compound; space group; system; method; remark; result; experiment
MgIn10O16; R3m; (11-20) surface; r2SCAN; -; γ_surf 1.26 J/m^2; -
triclinic Nd2CuS2O14Te2; P-1; -; r2SCAN+U; -; average volume per atom 14.2 Å3/atom; volume 14.09 Å³/atom (298 K, diffraction)
orthorhombic Fe3Si; Immm; -; r2SCAN; -; "Fe 3d PDOS at EF (states/eV/Fe atom) 0.53; Si 3p PDOS at EF (states/eV/Si atom) 0.21"; -
Y3Te4; C2/m; -; r2SCAN+rVV10; -; "width of the energy range where the principal components of Re ε differ in sign 0.00 eV; mean ε2 over 800–2500 nm (interband only, no Drude term) 1.8"; -
orthorhombic LaSr2F8; Immm; -; r2SCAN; -; "G 35.2 GPa; Young's modulus 91.2 GPa; Poisson's coefficient ν 0.30; crystal density 5.06 g/cm3; inverse volume compressibility 73.7 GPa; universal anisotropy factor AU 0.97"; -
CdBeTe2; I-42d; -; r2SCAN and r2SCAN+rVV10; -; static relative permittivity 9.9; -
monoclinic RhCuKBr6; C2; -; r2SCAN+rVV10; -; "formation energy relative to the convex hull 62 meV/atom; cohesive energy 2.97 eV/atom; crystal density 4.30 g/cm3"; -
Cr2Ni5Ru; Immm; -; r2SCAN; -; "Drude plasma energy ħΩ_p 4.11 eV; r.m.s. Fermi speed 2.77 ×10⁵ m/s; interconnect figure of merit ρλ 9.09 ×10⁻¹⁶ Ω m²; ħω_p,min 4.01 eV; largest principal value of ωp 4.17 eV; resistivity scaling figure of merit ρλ for the best axis 8.85 ×10⁻¹⁶ Ω m²"; -
trigonal Ga2Zn2ZrHf; P-3m1; -; r2SCAN; -; average volume per atom 16.8 Å3/atom; -
cubic SnV6P; Pm-3; -; r2SCAN; -; "real part of the relative permittivity at 633 nm -2.9; Im(ε) at 633 nm 34"; -
orthorhombic MoBaO4; Cmcm; -; HSE06; doubtful: it includes the strain energy of another functional's geometry; heat of formation -2.54 eV/atom; MoBaO4 (I41/a): formation enthalpy -370 kcal/mol, or -2.67 eV/atom (298 K)
stannite ZnCu2GeSe4; I-42m; -; CAM-B3LYP; -; calculated energy gap 3.41 eV; ZnCu2GeSe4 (tetragonal): band gap 1.63 eV
Co2FeAl; Fm-3m; -; r2SCAN; -; "crystal density 7.36 g/cm3; energy above the convex hull of competing phases -8 meV/atom; cohesive energy 4.82 eV/atom; N(EF) 0.23 per eV per atom"; -
tetragonal IrNiFeW; I-4m2; -; r2SCAN; -; "electron occupation of the 5d subshell per tungsten atom 5.0; DOS-weighted average of E − EF over occupied W 5d states -3.56 eV; electron occupation of the 3d subshell per iron atom 6.6; DOS-weighted average of E − EF over occupied Fe 3d states -3.10 eV; electron occupation of the 3d subshell per nickel atom 8.8; DOS-weighted average of E − EF over occupied Ni 3d states -2.40 eV"; -
orthorhombic ZnMg3O4; Pmmm; Li substituting for Zn, at the allowed chemical potentials that minimize its formation energy; r2SCAN with HSE06 band edges; further charges may be stable; "defect formation energy ΔHD,q (q = 0, EF = EV) 0.82 eV; defect formation energy ΔHD,q (q = -1, EF = EV) 1.61 eV"; -
ZnAs2O4; P21/c; Li on Zn's site; r2SCAN+rVV10 with HSE06 band edges; further charges may be stable; "number of unpaired electrons in the 0 charge state 1; number of unpaired electrons in the -1 charge state 0.00"; -